Simulation summary

At the HSE06@PBE level, Rb2SiF6 (space group Fm-3m) shows a computed electronic band gap of 9.6 eV. According to HSE03, tetragonal SiS2 has a computed electronic band gap of 3.8 eV. According to HSE06@PBE, α-CdSO4 has a computed electronic band gap of 4.9 eV. Measurements on InP (F-43m) at ambient pressure find a band gap of 1.35 eV (300 K). At the DFT (LDA) level, InP (at 6 GPa) shows a computed electronic band gap of 1.0 eV. According to DFT-HSE06, ordered LiBr0.25Cl0.75 (space group Pm-3m) has a computed electronic band gap of 7.3 eV. According to DFT-HSE06, CsMo3O8 (space group P-3m1) has a computed electronic band gap of 1.8 eV. According to r2SCAN+rVV10, Ra2PdUO6 (space group I4/m) has a computed electronic band gap of 1.1 eV. When Cs2CdCl4 (Ruddlesden-Popper n=1, I4/mmm) is measured, the optical gap is 4.91 eV (nanostructure, 11 nm, diffuse reflectance UV-vis). According to HSEsol, K2NiF4-type Cs2CdCl4 (space group I4/mmm) has a computed electronic band gap of 4.5 eV. According to DFT (LDA), In2Al2SbAs2P (space group Pmm2) (superlattice period 3 + 3) (remark: doubtful: the gap is so narrow that the bands may be crossed or inverted) has a computed electronic band gap of 0.1 eV. According to GW (G₀W₀@LDA), Na2Te (space group Fm-3m) has a computed electronic band gap of 3.3 eV. According to PW91, CaAgGaSb2 (space group P3m1) (-1% biaxial strain in the (0001) plane) has a computed electronic band gap of 0.0 eV. Measurements on bulk Sb2Te3 (tetradymite, R-3m) find a band gap of 0.3 eV (298 K). At the PBEsol+D3(BJ) level, a sheet of Sb2Te3 (space group Pnma) (2 layers) shows a computed electronic band gap of 0.5 eV. Experimentally, unstrained MgB2 (P6/mmm) has a band gap of 0 eV (a metal, no gap). According to DFT-PBEsol, AlB2-type MgB2 (space group P6/mmm) (-1% uniaxial strain along [11-20]) has a computed electronic band gap of 0.0 eV. According to DFT-HSE06, NaZnSb (space group P4/nmm) has a computed electronic band gap of 0.1 eV. In experiments on unstrained CdTe (F-43m), the band gap is 1.56 eV (bulk). According to PBEsol+D3, zinc-blende CdTe (space group F-43m) (-1.5% biaxial strain in the (110) plane, other dimensions held) has a computed electronic band gap of 0.7 eV. According to r2SCAN+rVV10, IrSCl (space group Pmmn) has a computed electronic band gap of 0.3 eV. At the PBE0 level, Cs2AgScF6 (space group Fm-3m) shows a computed electronic band gap of 6.5 eV. At the r2SCAN+U+rVV10 level, MnFe2O2F4 (space group Pnnm) shows a computed electronic band gap of 2.3 eV. According to HSEsol, ordered MgSe0.5S0.5 (space group I-42d) has a computed electronic band gap of 3.9 eV. At the revPBE+SOC level, W2RhAl5 (space group P4/mmm) shows a computed electronic band gap of 0.0 eV. According to DFT-HSE06, K2CdO2 (space group Ibam) has a computed electronic band gap of 2.7 eV. According to DFT-HSE06, RbNa(BH4)2 (space group R-3m) has a computed electronic band gap of 7.0 eV. According to DFT-PBE, LiIn2Ge (space group Fm-3m) has a computed electronic band gap of 0.0 eV. According to DFT-r2SCAN, ordered Sr0.5Ca0.5Rh2 (space group F-43m) has a computed electronic band gap of 0.0 eV. According to DFT-HSE06, Mg2ScO2(BO3) (space group Pm) has a computed electronic band gap of 4.4 eV. At the DFT (LDA) level, ordered Sc0.5Ga0.5N (space group P3m1) shows a computed electronic band gap of 2.3 eV. At the DFT-r2SCAN level, Mo2S3 (space group P21/m) shows a computed electronic band gap of 0.0 eV. According to DFT (LDA), NaLiTaNbO6 (space group R3) has a computed electronic band gap of 3.1 eV. At the DFT-PBEsol level, ErSc3O6 (space group Cc) (remark: 4f levels left out) shows a computed electronic band gap of 4.1 eV. According to DFT-r2SCAN, B2 YRh (space group Pm-3m) has a computed electronic band gap of 0.0 eV. At the DFT-HSE06 level, CuBe2BS4 (space group Pc) shows a computed electronic band gap of 3.4 eV. At the DFT-HSE06 level, YOBr (space group P4/nmm) shows a computed electronic band gap of 5.7 eV.